DFT results

Ba2Mn3Sb2O2 in I4/mmm | r2SCAN meta-GGA | E_above_hull: 9 meV/atom | energy of cohesion: 4.22 eV/atom | DOS at the Fermi level: 0.16 per eV per atom | unrenormalized Sommerfeld coefficient γ_0: 3.42 mJ/(mol K²) | ρ: 6.02 g cm⁻³ | E_form (SOC): -1.495 eV/atom
LaScZn17 in R3m | r2SCAN meta-GGA | E_above_hull: 20 meV/atom | energy of cohesion: 1.98 eV/atom | DOS at the Fermi level: 0.22 per eV per atom | unrenormalized Sommerfeld coefficient γ_0: 9.9 mJ/(mol K²) | ρ: 7.26 g cm⁻³
TaSe2 in R-3m | r2SCAN+rVV10 | energy of cohesion: 5.49 eV/atom | DOS at the Fermi level: 0.54 per eV per atom | unrenormalized Sommerfeld coefficient γ_0: 3.84 mJ/(mol K²) | ρ: 8.33 g cm⁻³ | E_form (SOC): -0.901 eV/atom; vs experiment: density = 8.593 g/cm³ (CdCl2 type, powder, X-ray density); TaSe2 (P63/mmc): Sommerfeld coefficient = 4.5 mJ/(mol K²) (with the Fermi surface partly gapped by charge-density waves, from the heat capacity)
tetragonal Cr2B | PBEsol+DMFT | γ: 8.205 mJ/(mol K²); vs experiment: Cr2B (Fddd): Sommerfeld coefficient = 11.1 mJ/(mol K²) (from 2 to 10 K, from the heat capacity, on a polycrystal)
Cu(OH)F in P2_1/c | r2SCAN+rVV10 | phonon contribution to the entropy (T = 50 K): 4.4 J/(mol K) | phonon contribution to the entropy (T = 100 K): 17.6 J/(mol K) | phonon contribution to the entropy (T = 200 K): 45.2 J/(mol K) | phonon contribution to the entropy (T = 298 K): 68.8 J/(mol K) | phonon contribution to the entropy (T = 600 K): 120.4 J/(mol K) | phonon contribution to the entropy (T = 1000 K): 164.0 J/(mol K)
Ag2CuNiIn4 in P-6m2, 1 + 1 superlattice | PBEsol+DMFT | γ: 9.576 mJ/(mol K²)
Zr6Fe2Pd in Immm | r2SCAN meta-GGA | E_above_hull: 124 meV/atom | energy of cohesion: 5.39 eV/atom | DOS at the Fermi level: 0.91 per eV per atom | unrenormalized Sommerfeld coefficient γ_0: 19.26 mJ/(mol K²) | ρ: 7.23 g cm⁻³
CaZn3Si in Imma | r2SCAN meta-GGA | E_above_hull: 100 meV/atom | energy of cohesion: 2.49 eV/atom | DOS at the Fermi level: 0.28 per eV per atom | unrenormalized Sommerfeld coefficient γ_0: 3.30 mJ/(mol K²) | ρ: 4.83 g cm⁻³